| Compound | Space group | Theory | Mean atomic volume [Å^3/atom] | measured |
|---|---|---|---|---|
| 4H-silicon carbide | P6₃mc | DFT-PBEsol | 10.4 | SiC (R3m): volume 10.33 Å³/atom (diffraction) |
| Tl₂CaGeBr₆ | R3 | r2SCAN+rVV10 | 32.8 | - |
| Sc6Ir3RuTl2 | I4mm | DFT-r2SCAN | 18.7 | - |
| SrZn | Pnma | DFT-r2SCAN | 31.4 | - |
| YbCl₂ (ytterbium(II) chloride) | Pbca | MS2 | 24.5 | volume 25.61 Å³/atom (diffraction) |
| Ag₁₅CuTa₁₅NbO₄₈ | P1 | r2SCANh | 12.0 | - |
| Sn₅C | P3̄m1 | DFT-r2SCAN | 32.6 | - |
| Pt5Al6 | Immm | DFT-PBEsol | 15.0 | - |